First-principles data

crystal  symmetry  experimental value  functional  result
KHf2Te4  C2/m  -  r2SCAN+rVV10  unscreened Drude plasma energy 2.76 eV; lowest unscreened intraband plasma energy over electric-field directions 0.28 eV; lowest plasmon excitation energy 0.92 eV; onset of interband transitions 0.96 eV; energy width of the transparent range above the plasmon 0.04 eV; solar energy absorption of an opaque layer 68 %
RhPdGe2  Pmn21  -  r²SCAN  unscreened Drude plasma energy 3.74 eV; lowest unscreened intraband plasma energy over electric-field directions 2.98 eV; lowest plasmon excitation energy 18.72 eV; solar energy absorption of an opaque layer 48 %; visible light transmission (VLT) through a 10 nm film 20 %; spectral width of the hyperbolic regime 0.00 eV
BaMg2InGe  I4mm  -  r²SCAN  unscreened Drude plasma energy 3.66 eV; lowest unscreened intraband plasma energy over electric-field directions 2.30 eV; lowest plasmon excitation energy 11.24 eV; −ε1/ε2 at 633 nm 0.01; solar energy absorption of an opaque layer 49 %; visible light transmission (VLT) through a 10 nm film 28 %
SrPd4Sn12  Im-3  -  r²SCAN  unscreened Drude plasma energy 3.22 eV; lowest plasmon excitation energy 13.13 eV; −ε1/ε2 at 633 nm 0.28; solar energy absorption of an opaque layer 30 %; visible light transmission (VLT) through a 10 nm film 17 %; average imaginary part of the interband relative permittivity (800–2500 nm) 66
Zr2MoRh  Fm-3m  -  r²SCAN  unscreened Drude plasma energy 5.28 eV; lowest plasmon excitation energy 11.38 eV; −ε1/ε2 at 633 nm 0.10; solar energy absorption of an opaque layer 39 %; visible light transmission (VLT) through a 10 nm film 22 %; average imaginary part of the interband relative permittivity (800–2500 nm) 39
ErRu2Ge2  I4/mmm  -  r²SCAN  unscreened Drude plasma energy 4.35 eV; lowest unscreened intraband plasma energy over electric-field directions 3.82 eV; lowest plasmon excitation energy 15.69 eV; solar energy absorption of an opaque layer 50 %; visible light transmission (VLT) through a 10 nm film 30 %; spectral width of the hyperbolic regime 0.00 eV
La3Rh4Si4  Immm  -  r²SCAN  unscreened Drude plasma energy 2.97 eV; lowest unscreened intraband plasma energy over electric-field directions 2.01 eV; lowest plasmon excitation energy 14.32 eV; −ε1/ε2 at 633 nm 0.05; solar energy absorption of an opaque layer 45 %; visible light transmission (VLT) through a 10 nm film 35 %
TmPtSi  Pnma  -  r²SCAN  unscreened Drude plasma energy 4.28 eV; lowest unscreened intraband plasma energy over electric-field directions 3.53 eV; lowest plasmon excitation energy 17.06 eV; solar energy absorption of an opaque layer 48 %; visible light transmission (VLT) through a 10 nm film 34 %; spectral width of the hyperbolic regime 0.00 eV
Ca2Ag4In3  P-3m1  -  r²SCAN  unscreened Drude plasma energy 5.09 eV; lowest unscreened intraband plasma energy over electric-field directions 3.91 eV; lowest plasmon excitation energy 10.36 eV; −ε1/ε2 at 633 nm 1.1; solar energy absorption of an opaque layer 27 %; visible light transmission (VLT) through a 10 nm film 26 %
LaEuH5  I41md  -  r²SCAN  unscreened Drude plasma energy 1.08 eV; lowest unscreened intraband plasma energy over electric-field directions 0.99 eV; lowest plasmon excitation energy 13.68 eV; solar energy absorption of an opaque layer 81 %; visible light transmission (VLT) through a 10 nm film 80 %; spectral width of the hyperbolic regime 0.00 eV
Ti2FeCo  P4/mmm  -  r²SCAN  unscreened Drude plasma energy 4.85 eV; lowest plasmon excitation energy 15.81 eV; solar energy absorption of an opaque layer 46 %; visible light transmission (VLT) through a 10 nm film 19 %; spectral width of the hyperbolic regime 0.00 eV; average imaginary part of the interband relative permittivity (800–2500 nm) 18
ScZnGe  P63/mmc  -  r²SCAN  unscreened Drude plasma energy 2.48 eV; lowest unscreened intraband plasma energy over electric-field directions 1.85 eV; lowest plasmon excitation energy 15.32 eV; solar energy absorption of an opaque layer 46 %; visible light transmission (VLT) through a 10 nm film 21 %; spectral width of the hyperbolic regime 0.04 eV
Yb5Pt3  P63/mcm  -  r²SCAN  unscreened Drude plasma energy 1.77 eV; lowest unscreened intraband plasma energy over electric-field directions 1.55 eV; lowest plasmon excitation energy 11.40 eV; −ε1/ε2 at 633 nm 0.00; solar energy absorption of an opaque layer 42 %; visible light transmission (VLT) through a 10 nm film 22 %
CaMg3Pd2  P6/mmm  -  r²SCAN  unscreened Drude plasma energy 5.62 eV; lowest unscreened intraband plasma energy over electric-field directions 4.69 eV; lowest plasmon excitation energy 7.55 eV; −ε1/ε2 at 633 nm 2.1; solar energy absorption of an opaque layer 25 %; visible light transmission (VLT) through a 10 nm film 52 %
Zr3TiRh2  P4mm  -  r²SCAN  unscreened Drude plasma energy 3.70 eV; lowest unscreened intraband plasma energy over electric-field directions 3.02 eV; lowest plasmon excitation energy 11.98 eV; −ε1/ε2 at 633 nm 0.05; solar energy absorption of an opaque layer 39 %; visible light transmission (VLT) through a 10 nm film 17 %
Sr2PdIn2Sn4  I4/mmm  -  r²SCAN  unscreened Drude plasma energy 4.64 eV; lowest unscreened intraband plasma energy over electric-field directions 3.92 eV; lowest plasmon excitation energy 11.86 eV; −ε1/ε2 at 633 nm 0.34; solar energy absorption of an opaque layer 32 %; visible light transmission (VLT) through a 10 nm film 20 %
TiPd12Sb3  P4/mmm  -  r²SCAN  unscreened Drude plasma energy 3.06 eV; lowest unscreened intraband plasma energy over electric-field directions 2.41 eV; −ε1/ε2 at 633 nm 0.11; solar energy absorption of an opaque layer 38 %; visible light transmission (VLT) through a 10 nm film 16 %; spectral width of the hyperbolic regime 0.00 eV
Ni2HfSn  P63/mmc  -  r²SCAN  unscreened Drude plasma energy 3.62 eV; lowest unscreened intraband plasma energy over electric-field directions 2.48 eV; lowest plasmon excitation energy 14.16 eV; solar energy absorption of an opaque layer 50 %; visible light transmission (VLT) through a 10 nm film 29 %; spectral width of the hyperbolic regime 0.00 eV
PrMo6Se8  R-3  -  r²SCAN  unscreened Drude plasma energy 1.19 eV; lowest unscreened intraband plasma energy over electric-field directions 0.82 eV; lowest plasmon excitation energy 19.64 eV; solar energy absorption of an opaque layer 61 %; visible light transmission (VLT) through a 10 nm film 31 %; spectral width of the hyperbolic regime 0.00 eV
SrYAl6  Pmm2  -  r²SCAN  unscreened Drude plasma energy 4.01 eV; lowest unscreened intraband plasma energy over electric-field directions 3.18 eV; lowest plasmon excitation energy 13.44 eV; −ε1/ε2 at 633 nm 0.24; solar energy absorption of an opaque layer 35 %; visible light transmission (VLT) through a 10 nm film 16 %
NdAuPb  P63/mmc  -  r²SCAN  unscreened Drude plasma energy 2.72 eV; lowest unscreened intraband plasma energy over electric-field directions 1.81 eV; lowest plasmon excitation energy 11.00 eV; −ε1/ε2 at 633 nm 0.15; solar energy absorption of an opaque layer 44 %; visible light transmission (VLT) through a 10 nm film 28 %
A15 Nb3Ge  -  Nb3Ge (Pm-3n): plasma energy = 4 eV (film, far-infrared transmission)  r²SCAN  unscreened Drude plasma energy 3.84 eV; lowest plasmon excitation energy 20.51 eV; solar energy absorption of an opaque layer 39 %; visible light transmission (VLT) through a 10 nm film 18 %; average imaginary part of the interband relative permittivity (800–2500 nm) 45
Ni3PdZn4  R-3m  -  r²SCAN  unscreened Drude plasma energy 6.24 eV; lowest plasmon excitation energy 13.65 eV; −ε1/ε2 at 633 nm 0.44; solar energy absorption of an opaque layer 36 %; visible light transmission (VLT) through a 10 nm film 34 %; spectral width of the hyperbolic regime 0.00 eV
TiVW2  F-43m  -  r²SCAN  unscreened Drude plasma energy 4.64 eV; lowest plasmon excitation energy 10.50 eV; solar energy absorption of an opaque layer 38 %; visible light transmission (VLT) through a 10 nm film 21 %; average imaginary part of the interband relative permittivity (800–2500 nm) 51